| crystal | symmetry | case | method | result | observed |
|---|---|---|---|---|---|
| Sn3Si5 | R3m | at 4 GPa | HSE06 | V/N 24.0 Å3/atom | - |
| M'-EuTaO4 | - | absolute temperature 600 K | r2SCAN | median free path of the heat carriers 14 nm; median vg of heat-carrying phonons 2.7 km s⁻¹; median relaxation time τ of the heat carriers 4.7 ps | - |
| TmBi2O4Br (102) | P4/mmm, #123 | O termination above O and Bi | r2SCAN | specific surface energy 0.58 J/m2 | - |
| diamond-cubic Ge | - | S–vacancy pair | HSE06 | defect magnetic moment μ in the q = +1 state 1 μ_B; defect magnetic moment μ in the q = -1 state 1 μ_B; defect magnetic moment μ in the q = -2 state 0 μ_B | - |
| β-LiGaO2 | - | - | r2SCAN | electronic contribution to the dielectric constant 3.11; lowest optical phonon frequency at Γ 127 cm⁻¹; ω_max(Γ) with LO–TO splitting 777 cm⁻¹ | electronic permittivity = 2.9 (along b, spectroscopic ellipsometry) |
| cotunnite-type CaH2 | Pnma, #62 | - | PBEsol | shear modulus (VRH average) 35.02 GPa; modulus of elasticity (Hill average) 85.24 GPa; Poisson's ratio νH in the Hill approximation 0.217; aggregate compressional wave velocity VP 6.892 km s⁻¹; polycrystalline transverse sound velocity 4.144 km s⁻¹ | - |
| MoP2O7 | P21, #4 | - | r2SCAN+U | net magnetization 0.20 μB per atom | - |
| Y12Fe6Sn | Im-3, #204 | - | r2SCAN | V/N 25.0 Å3/atom | - |
| SiP2O7 | P63/m, #176 | +2% equibiaxial strain in (0001), other strain components zero | PBEsol | calculated E_gap 5.74 eV | - |
| LaSc3Ni8 | P3m1, #156 | - | r2SCAN | Re εr at 633 nm wavelength -4.0; imaginary part of the dielectric function at 633 nm 25 | - |
| P2O5 (10-2) | C2/c, #15 | - | PBEsol | specific surface energy 0.65 J/m2 | - |
| Zr4SnGe | P4/mcc, #124 | - | r2SCAN | germanium electric field gradient (Vzz) 13.7 ×10²¹ V/m²; quadrupole asymmetry parameter for germanium 0.00; modulus of the germanium nuclear quadrupole coupling e²Qq/h 65.0 MHz; highest-frequency Ge NQR line 10.8 MHz | - |
| Cs2PaCl7 | C2/c, #15 | - | r2SCAN+rVV10 | Cl 3p-band center vs. VBM (occupied states) -1.46 eV | - |
| orthorhombic YSi(001) on top of hexagonal CdS(10-10) | - | - | r2SCAN+rVV10 | shortest nearest-neighbour distance across the interface 2.34 Å; interface dipole potential -1.30 eV | - |
| ZrFePt2 | P4/mmm, #123 | - | r2SCAN with spin–orbit coupling | μ_orb of Pt (spins ∥ a) 0.018 μ_B | - |
| anti-Ruddlesden-Popper Ca4Sb2O | I4/mmm, #139 | C dopant on a Sb site, optimal growth conditions for forming the defect | r2SCAN+rVV10 with HSE06 band edges | midgap formation energy 2.48 eV | - |